Calculated properties

V₄CoTiHf₂Ge₄ (space group Amm2) was studied in DFT (PBEsol), where its formation energy equals -0.44 eV atom⁻¹. La₄C₂N₅ (space group C2/m) was studied in r2SCAN meta-GGA, where its mean Bader charge on lanthanum atoms equals 1.73 e, its mean Bader charge on carbon atoms equals 0.50 e and its mean Bader charge on nitrogen atoms equals -1.59 e. Within r2SCAN+rVV10, Sn₁₆Cd₁₅FeAs₂₄P₈ (space group P1) is found to have a theoretical density of 5.46 g/cc, a formation energy with respect to competing phases of 27 meV/atom, a crystal binding energy relative to isolated atoms of 3.01 eV atom⁻¹ and an electronic DOS g(E_F) of 0.00 per eV per atom. Within r2SCAN+rVV10, the Ti(10-10)/Sn₂S₃(001) interface (remark: this method failed a lab check: work of separation) is found to have an ideal work of separation (W_sep) of 3.79 J m⁻². alpha-Mg₂C₃ was studied in r2SCAN meta-GGA, where its dω/dP of the highest-frequency phonon equals 6.8 cm-1/GPa, its mode Grüneisen parameter of the highest-frequency phonon equals 0.36, its minimum Grüneisen coefficient of vibrational modes with wavenumbers of at least 50 cm-1 equals -1.5 and its bulk modulus B equals 94 GPa. Experiment gives Mg2C3 (C2/m) a bulk modulus of 103 GPa (powder, X-ray diffraction in a diamond anvil cell). Within DFT (PBEsol), Cl substituting for O (Cl_O) (site 1 of 3) in MoMgSr₂O₆ (space group P-1) (1/24 substitution) (remark: doubtful) is found to have a net spin magnetic moment per cell of 0.254 μB and a largest atomic spin magnetic moment of 0.048 μB. Within r2SCAN+rVV10, C10H8Cl2CoN2 (space group P-1) is found to have a 300 K effective density of valence-band states N_V of 1.1e+21 cm^-3, a separation of the two highest valence bands in the VBM spin channel of 0.00 eV and an absolute VBM↑–VBM↓ separation of 0.47 eV. Within HSE06 hybrid DFT, the SnZnRhIr(1 1 0) surface (space group F-43m) (11.0 Å thick film) is found to have a work function of 4.89 eV. Within r2SCAN+U, PuCs₂I₄Br₂ (space group C2/m) is found to have an absolute value of the spin moment μ_S at the Pu site (SOC included) of 3.96 μB. Al₃CuCo (space group R3m) was studied in SevenNet-l3i5 (machine-learned potential), where its minimum optical phonon frequency ω_min at the Γ point (imaginary modes negative) equals 79.60 cm-1. Within r2SCAN+rVV10, BeLuKSe₃ (space group Cmcm) is found to have an E_above_hull of 39 meV/atom, a crystal binding energy relative to isolated atoms of 4.52 eV atom⁻¹ and a theoretical density of 5.13 g/cc. Rh₂Sr₂As₂N (space group C2/m) was studied in r2SCAN meta-GGA, where its partial DOS of Sr 4d states at E_F per eV and Sr atom equals 0.27, its partial DOS of Rh 4d states at E_F per eV and Rh atom equals 1.18, its partial DOS of As 4s states at E_F per eV and As atom equals 0.026, its partial DOS of As 4p states at E_F per eV and As atom equals 0.49 and its partial DOS of N 2p states at E_F per eV and N atom equals 0.77.